Simulation summary

alpha-PbO2-type GeO2 (space group Pbcn), +3.6% shear strain between [001] and [010] / r2SCAN meta-GGA (remark: without LO-TO splitting) / ω_max(Γ) 825 cm-1; vs observed: unstrained GeO2 (rutile-type, P42/mnm): highest zone-centre phonon = 873 cm⁻¹ (300 K, micro-Raman spectroscopy)
CdCu2SiS4 (space group Pmn21), on the lattice of MnCu2SiS4 / DFT (PBEsol) (remark: without LO-TO splitting) / ω_max(Γ) 542 cm-1